r²SCAN+rVV10 gives a (210) slab of BiAsSe in Pnma (outermost layer BiAsSe, subsurface BiAsSe) a change in distance of the outermost Se atoms from the slab midplane on relaxation of 0.10 angstrom, a change in distance of the outermost As atoms from the slab midplane on relaxation of 0.09 angstrom and a change in distance of the outermost Bi atoms from the slab midplane on relaxation of 0.12 angstrom.
r²SCAN with HSE06 band edges gives Ge vacancy in Ag2GeO3 in P212121 (in equilibrium with the phases into which the crystal would decompose) a defect formation energy of the +1 charge state for EF at the valence band edge of 2.99 eV, a defect formation energy of the -1 charge state for EF at the valence band edge of 4.10 eV, a defect formation energy of the -2 charge state for EF at the valence band edge of 5.85 eV and a defect formation energy of the -3 charge state for EF at the valence band edge of 6.72 eV.
DFT (r2SCAN) gives interstitial Cr diffusion in zinc-blende ZnSe (singly positive, unpaired electrons: 5) an E_mig for 3D diffusion of 0.37 eV.
r²SCAN with HSE06 band edges gives In on the Cd site (InCd) in Cd4ZnS5 in R3m (3a site (0, 0, 0.4), most favorable growth conditions for the defect) a defect formation energy of the +1 charge state for EF at the valence band edge of -1.70 eV and a defect formation energy of the 0 charge state for EF at the valence band edge of 0.47 eV.
hybrid DFT (HSE06) predicts that Sr2MnHfO6 in P4/mmm has a calculated band-gap energy of 1.42 eV.
r²SCAN+U gives FeV5(PO4)6 in P1 a hole effective mass mh* at 12° to the [01−1] axis of 13 m₀ and a hole effective mass mh* at 20° to the [10−1] axis of 44 m₀.
DFT (r2SCAN) predicts that LaNi3GaB in P6/mmm has a ħω_p of 4.05 eV, a root-mean-square Fermi velocity of 3.85 ×10⁵ m/s, a resistivity–mean free path product (ρλ) of 12.3 ×10⁻¹⁶ Ω m², a lowest Drude plasma frequency of 3.08 eV, a maximum plasma energy ħω_p of 4.46 eV and a ρ0λ along the best axis of 10.1 ×10⁻¹⁶ Ω m².
DFT (r2SCAN) gives aluminum sulfide in Cc (evaluated at temperature T = 300 K) a cubic-to-harmonic force ratio in percent at classical thermal displacements of 17, a 100 × τ_4ph⁻¹/τ_total⁻¹ for heat-carrying modes of 12 and a percentage of lattice thermal conductivity from wave-like tunnelling of 1.
hybrid DFT (HSE06) predicts that a Bi self-interstitial (Bi_i) in bismuth thiophosphate in Ibca (remark: From another starting structure this defect rearranged the whole cell, so a lower form exists, its energies are upper limits, and its levels may be wrong) has a transition level ε(3+/1+) measured from the VBM of 1.67 eV and a transition level ε(3+/1+) measured down from the CBM of 0.61 eV.
PET-MAD-S 1.6 (machine-learned potential) predicts that MgRuTe in F-43m has a GH of 31.85 GPa, a modulus of elasticity (Hill average) of 85.90 GPa, a C11 of 134.9 GPa, a C12 of 74.47 GPa, a C44 of 32.99 GPa and a ν (Hill average) of 0.349.
r²SCAN + spin-orbit coupling gives Ti3AlC2 in P63/mmc (remark: The undoped crystal's own electrons and holes change the coefficient by 10 μV/K or more up to 10²¹ per cm³ at 300 K, up to 10²¹ at 600 K and up to 10²¹ at 900 K, and the second set's often at heavier doping and lower temperature too. Those values hang on the overlap, and on giving electrons and holes the same relaxation time. r2SCAN can close a real gap. HSE06 gives these bands no gap) an intrinsic a-axis conductivity per unit relaxation time (σa/τ) at T = 300 K of 300 ×10¹⁸ per Ω m s, an intrinsic a-axis conductivity per unit relaxation time (σa/τ) at T = 600 K of 310 ×10¹⁸ per Ω m s and an intrinsic a-axis conductivity per unit relaxation time (σa/τ) at T = 900 K of 310 ×10¹⁸ per Ω m s.
r²SCAN+rVV10 gives Li4Np3Se8 in R-3m an effective mass of conduction electrons within the a–b plane of 17 m₀.
r²SCAN+D3(BJ)-ATM predicts that HgHfCl6 in R-3 (+1.5% [0001] uniaxial strain) has a min. optical phonon freq. at Γ (imag. as negative) of 44.67 1/cm, a one-third of the trace of the high-frequency dielectric tensor of 4.139, a n∞ (orientational average) of 2.035 and an optical anisotropy Δn (ne − no) of 0.066.
HSE06 + spin-orbit coupling predicts that ZnWN2 in P6_3mc has a conduction-band effective mass of 0.40 m₀.
a learned potential gives amorphous Al0.72Si0.23Y0.05O1.615 a mass per unit volume of 2.907 g/cm³, a total atomic number density of 81.472 atoms/nm³ and a ⟨CN_cation⟩ of 4.441.
DFT-PBEsol gives LuSi2NbO8 in I-4m2 a GH of 99.72 GPa, a modulus of elasticity (Hill average) of 258.9 GPa, a C11 of 398.7 GPa, a C12 of 63.07 GPa and a C13 of 138.6 GPa.
HSE06+BSE gives RbK2ScCl6 in R-3 (+1.5% [11-20] uniaxial strain) an Eb (lowest direct exciton) of 2.332 eV, a spectral position of the lowest-energy bright exciton of 3.965 eV and a BSE refractive index at 589 nm of 1.746.
hybrid DFT (HSE06) gives Li2CdSiS4 in Pmn21 a high-frequency dielectric constant of 4.24, a refractive index n of 2.06, a refractive index anisotropy (Δn) of 0.120, a below-gap reflectance of 0.120 and an optical polarizability of 20.5 Å³ per formula unit.
DFT (r2SCAN) predicts that amorphous Sb31As19Se50 (remark: a learned potential made the glass) has a static dielectric constant of 29.018.
DFT (r2SCAN) gives V2FeRh in P4/mmm a calculated band-gap energy of 0.00 eV.
DFT (LDA) predicts that erbium chloride in C2/m (remark: 4f levels left out) has a calculated band-gap energy of 4.39 eV.
hybrid DFT (HSE06) gives NdScNpO6 in P-31c (remark: 4f levels left out) a calculated band-gap energy of 3.89 eV.
r²SCAN+rVV10 predicts that RhIrBi6 in P-1 has a Rh 4d contribution to N(EF) in states per eV per Rh atom of 0.57, an Ir 5d contribution to N(EF) in states per eV per Ir atom of 0.50, a Bi 6s contribution to N(EF) in states per eV per Bi atom of 0.042 and a Bi 6p contribution to N(EF) in states per eV per Bi atom of 0.38.
HSEsol gives hexagonal cadmium selenide ((10-10) in-plane biaxial strain of +1%) a min. optical phonon freq. at Γ (imag. as negative) of 36.62 1/cm.
r²SCAN+U gives CuCdO2 in P2/c a formation energy of -1.04 eV per atom.
DFT-PBEsol predicts that tetragonal chromium monoboride has a volume of 8.1 Å³/atom. Experimentally, CrB (Cmcm) has a volume of 8.50 Å³/atom (diffraction).
DFT (r2SCAN) gives Sc6WBi2 in P-62m a ħω_p (intraband, unscreened) of 1.11 eV, a minimum unscreened plasma energy over polarizations of 0.89 eV, an energy of the lowest-lying plasmon of 14.27 eV, a plasmonic FOM (−Re ε/Im ε) at 633 nm of 0.12, a solar absorptance of an opaque sample of 49 % and a visible transmittance T_vis at a film thickness of 10 nm of 31 %.
PET-OMAD-S+D3(BJ) (machine-learned potential) gives yttrium sulfide in P-3m1 a volume of 23.0 Å³/atom. Experiment gives Y2S3 (P21/m) a volume of 23.57 Å³/atom (293 K, diffraction).
r²SCAN shifted to the HSE06 gap gives Na2LiAgSe2 in Ibam a calculated onset energy in excess of the band gap Eg of 0.13 eV, a photon energy at which the direct absorption coefficient reaches 10 μm⁻¹ of 3.19 eV, a direct-transition absorption coefficient α(589 nm) of 1.4 per μm and an ideal solar conversion efficiency of a 0.5 micron thick PV cell without phonon-assisted absorption of 21.6 %.
TASK predicts that Eu4SSe2Te in Cmmm has a magnetization M of 3.50 μ_B/atom.
DFT (r2SCAN) gives Zr9B10N4 in P-6m2 a volume of 10.9 Å³/atom.
PET-OMAD-S (machine-learned potential) predicts that InAl4Sb3As2 in I-4m2 has a formation energy of -0.18 eV per atom.